Simulation summary

a hybrid's calculation of manganese's light (HSE06 ΔSCF on r2SCAN+U's structure, scaled to measurement) predicts that Sr2SbAs3O12 (space group C2/m, No. 12) (ion: Mn2+, site: Sr) has an emission energy E_em of Mn²⁺ of 2.52 eV.
DFT (PBEsol) gives SrCaPb (space group Pnma) (+1.2% shear strain between [010] and [001]) (remark: doubtful: the gap is so narrow that the bands may be inverted) an electron effective mass m* of 0.14 m₀.
r2SCAN meta-GGA predicts that Ca3SiN (space group Pm-3m) has a magnetic moment at the Si site of 0.33 Bohr magnetons.
r2SCAN+U shifted to the HSE06 gap gives the calcium titanium tantalum oxide Ca2TiTaO6 (space group C2/m, No. 12) a n(589 nm) for E ⊥ bc of 2.14, a refractive index at 589 nm in a direction 28° from the b axis of 2.38 and a refractive index at 589 nm at 28° to the c axis of 2.39.